First-principles data

- SrZrPd2 (P4/mmm, tetragonal), biaxially strained by -1.5% in the (001) plane, cell otherwise fixed: rMS-RPBEl (remark: doubtful) mean Fermi velocity 4.245 10⁵ m/s
- Hf2Sb (I4/mmm), (001) surface, 18.9 Å film: PET-OMat-S (machine-learned potential) surface energy 1.9 J/m2
- TiRhSi (Pnma, orthorhombic), Va_Rh^{0}, Rh-rich chemical potentials: r²SCAN defect formation energy 3.0 eV
- GdAgTe2 (P-421m): HSE theoretical least direct gap 1.50 eV, theoretical band gap with spin-orbit coupling 1.47 eV
- defect chalcopyrite HgGa2Se4 (I-4, tetragonal), lattice parameters and atomic positions from r2SCAN+rVV10: HSE06 with spin-orbit coupling theoretical band gap 1.8 eV; vs measured: band gap = 1.95 eV
- SrRh4Ga6 (P-6m2): r²SCAN mean Bader charge (Sr) 1.37 e, mean Bader charge (Rh) -0.91 e, mean Bader charge (Ga) 0.38 e
- RuP3 (P-1), Se on P's site, site 2i at 0.18 0.05 0.94, in the growth that favours it most: r²SCAN with HSE06 band edges (remark: further charges may be stable) formation energy with Fermi level in mid gap 0.60 eV
- SrHCl3 (P21/c): r²SCAN bulk over shear modulus 2.49, longitudinal sound speed 3.95 km/s, transverse sound speed 2.02 km/s, mean sound speed 2.27 km/s, Debye temperature 234 K, minimum lattice thermal conductivity 0.54 W/(m K)
- HfMnP (Pnma, orthorhombic): r²SCAN elastic constant (C44) 133 GPa, elastic constant (C55) 113 GPa, elastic constant (C66) 167 GPa
- Zr3Pd4Bi2Sb2 (I-42m), electrons: HSE06 + SOC highest power factor over relaxation time (300 K) 12 ×10¹⁰ W/(m K² s), highest power factor over relaxation time (600 K) 36 ×10¹⁰ W/(m K² s), highest power factor over relaxation time (900 K) 61 ×10¹⁰ W/(m K² s)
- UAs (Fm-3m), La substituting for U, 1 in 16: r²SCAN density of states within about 0.4 eV of the Fermi level 1.216 states/eV per atom, spin polarisation near the Fermi level 76.85 %, net spin moment of the cell 41.74 μB, largest spin moment on one atom 2.487 μB
- G-phase Ta6Ni16Ge7: r²SCAN absorption of a small sphere in water (400 to 700 nm) 14 μm²/μm³, absorption of a small sphere in water (700 to 1350 nm) 4.9 μm²/μm³
- ZrNbW2C2 (Pm, monoclinic): SevenNet-0 (machine-learned potential) volume 14 Å³/atom
- PtSi3P2 (P1, triclinic): HSE theoretical band gap 1.0 eV
- MgAs2 (I4122): r²SCAN + SOC undoped carriers of each sign (600 K) 1.6e+14 per cm³, undoped carriers of each sign (900 K) 1.8e+16 per cm³
- ScMg2Pt9 (P4/mmm, tetragonal): r²SCAN energy of formation -0.8 eV/atom